crystal	space group	case	measured	method	remark	result
IrBr$_2$Cl$_2$	P2/m	-	-	hybrid DFT (HSE06)	-	magnitude of the largest Ir magnetic moment within atomic spheres 0.43 μ_B; magnitude of the largest Br magnetic moment within atomic spheres 0.16 μ_B
Cs2CaGeO4	I-4	-	-	a hybrid's calculation of manganese's light (HSE06 ΔSCF on r²SCAN+U's structure, scaled to measurement)	-	photon energy of Mn(II) emission 2.19 eV
Nb$_2$CuSn	P4/mmm	-	-	DFT (r2SCAN)	-	Sn 5p orbital occupancy per atom 2.9; barycentre of the filled part of the Sn 5p band referenced to the Fermi energy -3.69 eV
luzonite-type In$_3$GaAs$_4$	P$\bar{4}$3m	-	-	r²SCAN+rVV10	-	Bader volume averaged over In sites 23.1 Å3; Bader volume averaged over Ga sites 17.3 Å3; Bader volume averaged over As sites 31.6 Å3
CoNi5Si4	P21/m	-	-	DFT (r2SCAN)	-	ΔH$_f$ -0.43 eV/atom
MgV$_2$O$_5$	Cmcm	at 9 GPa	-	hybrid DFT (HSE06)	-	net magnetization 0.25 μ_B/atom
BiNO2F6	Cmmm	at 3 GPa	-	SevenNet-l3i5+D3(BJ) (machine-learned potential)	-	lowest Γ-point phonon frequency excluding acoustic modes (imaginary reported as negative) -49.12 cm⁻¹
CsYSnBr$_6$	P312	-	-	r²SCAN+rVV10	-	D$_{calc}$ 3.69 g/cc
YScAg2Sn2	P3m1	-	-	DFT (r2SCAN)	-	density of states at the Fermi level with spin-orbit coupling 0.15 per eV per atom
CaZn$_5$	P6/mmm	-	formation enthalpy = -33 kcal/mol (hexagonal, 298 K)	DFT (r2SCAN)	-	ΔH$_f$ -0.27 eV/atom
FeCo$_3$	P4/mmm	-	-	DFT (r2SCAN)	-	rigidity modulus 110 GPa; Young's modulus (Y) 279 GPa; Poisson's ratio (μ) 0.27; D$_{calc}$ 8.64 g/cc; bulk modulus under hydrostatic loading 204 GPa; universal elastic anisotropy index 0.80
Ba$_3$NiO$_4$	R$\bar{3}$c	titanium on the nickel site, substitution level 1/4	-	DFT-PBEsol	doubtful: the run may have ended in a false, metastable or unconverged electronic or spin state	maximum spin magnetic moment on a single atom 1.141 μ_B
PdAu6Cu	P4/mmm	-	-	DFT (r2SCAN)	-	length of lattice vector a 4.048 angstrom; c-axis length 8.045 angstrom
Sc$_2$(SeO$_3$)(SeO$_4$)(TeO$_3$)	P2$_1$/c	at T = 300 K	-	DFT (r2SCAN)	-	median free path ℓ of the phonons that carry heat 6.9 nm; median group velocity of heat-carrying phonons 2.0 km/s; median τ of heat-carrying phonons 3.3 ps
In$_3$GaAl$_2$P$_6$	P$\bar{4}$m2	-	-	DFT (r2SCAN)	-	lowest Γ-point phonon frequency excluding acoustic modes (imaginary reported as negative) 56.61 cm⁻¹; direction-averaged lattice contribution to the thermal conductivity at 300 K 34.92 W/(m·K); κ$_{ph}$(300 K) perpendicular to the c axis 40.15 W/(m·K); κ$_L$,c(300 K) 24.47 W/(m·K); lattice thermal conductivity (κ$_{xx}$ + κ$_{yy}$ + κ$_{zz}$)/3 at 300 K with one isotope per element 35.20 W/(m·K)
Al$_4$PAs$_2$Sb	P$\bar{4}$2m	+2.4% uniaxial deformation along [110]	-	DFT-PBEsol	-	calculated lowest direct bandgap 0.444 eV
Y3Ge4	Cmcm	-	-	DFT (r2SCAN)	metallic, and in good metals electrons carry most of the heat	ratio of bulk to shear moduli (K/G) 1.50; longitudinal elastic wave velocity (v$_l$) 5.04 km/s; transverse speed of sound 3.00 km/s; Debye-averaged speed of sound 3.32 km/s; T$_{Debye}$ 352 K; minimal lattice thermal conductivity (k$_{min}$) 0.78 W/(m·K)
TiNbV4	F-43m	-	-	DFT (LDA)	-	N(E) within ~0.2 eV of E$_F$ 1.718 states/eV per atom
WP$_4$O$_{12}$	C2/m	-	-	r²SCAN+U	-	absolute value of the spin moment μ$_S$ at the W site (SOC included) 0.92 μ_B
Fe$_4$CoNiPd$_2$Al$_8$	P4/mmm	-	-	r²SCAN+rVV10	-	K$_0$ 154 GPa
KCr(CO3)(PO4)	P21	-	-	r²SCAN+U	-	formation energy relative to the convex hull 51 meV/atom; D$_{calc}$ 2.85 g/cc
silver sulphite	P2$_1$/c	-	density = 5.4 g/cm³	DFT (r2SCAN)	-	D$_{calc}$ 5.59 g/cc; ΔE vs. competing phases 95 meV/atom; cohesive energy 3.64 eV/atom
Rh$_2$PdZn$_4$	I4/mmm	-	-	DFT (r2SCAN)	-	electric field gradient V$_{zz}$ at Zn 7.89 ×10²¹ V/m²; zinc electric field gradient (EFG) asymmetry parameter 0.28; Zn quadrupolar coupling constant C$_Q$ (absolute value) 23.3 MHz; highest NQR transition frequency for Zn 6.88 MHz
Ag$_5$Zn$_6$Al	Immm	-	-	DFT (r2SCAN)	-	DOS(E$_F$) 0.26 per eV per atom